TiSe (space group No. 62), (101) slab, Se-terminated, with Ti2Se beneath; r2SCAN meta-GGA; WF: 3.90 eV
NiMn2O6 (space group P-31m), (10-10) surface, ending in MnO2 over NiO2; r2SCAN meta-GGA; WF: 6.91 eV
LaPd5 (space group P6/mmm), (11-22) surface; r2SCAN meta-GGA; WF: 4.15 eV
Cu3O2(AsF6) (space group C2/m), (110) surface, ending in half a plane of F over O, 2 Cu, O, F and F; r²SCAN+rVV10; WF: 6.22 eV
alpha-IrSn4, (10-11) slab, terminated by 3 Sn (out of 4 Sn), with Sn beneath; r2SCAN meta-GGA; WF: 4.23 eV
Ti2CrRh (space group No. 123), (100) slab; r2SCAN meta-GGA; WF: 3.51 eV
Y3Co4B4N3 (space group No. 139), (101) slab, terminated by a half-occupied layer of Y, with Co, B, N and Y beneath; r2SCAN meta-GGA; WF: 3.29 eV
Pd5InAl2 (space group No. 139), (114) slab; r2SCAN meta-GGA; WF: 4.74 eV
1T-VSe2 (space group P-3m1), (01-13) surface, ending in Se over V; r²SCAN+rVV10; WF: 5.54 eV [experimental value: VSe2 (P-3m1): work function 5 eV (film, 1 layer, 300 K, synchrotron photoemission)]
CaAu2Zn5 (space group No. 71), (100) slab, 9.5 Å film; vdW-DF-C09; WF: 3.40 eV
MgAgZn2 (space group No. 119), (100) slab, 4.1 Å film; r²SCAN+D3(BJ); WF: 3.79 eV
CsMo3S3 (space group No. 176), (10-10) slab, 8.0 Å film; DFT-LDA; WF: 2.88 eV
SmMn2Si2 (space group No. 139), (101) slab, Sm-terminated, with Mn beneath; r2SCAN meta-GGA; WF: 2.83 eV
A15 Mo3Ge, (211) slab; r2SCAN meta-GGA; WF: 4.24 eV
ScTa4B6 (space group No. 65), (021) slab, Ta-terminated, with B beneath; r2SCAN meta-GGA; WF: 4.15 eV
ScSbSeTe2, Br replacing Se (Br_{Se}) in a sheet, 1 in 4; HSE06 hybrid DFT (remark: doubtful); WF: 4.03 eV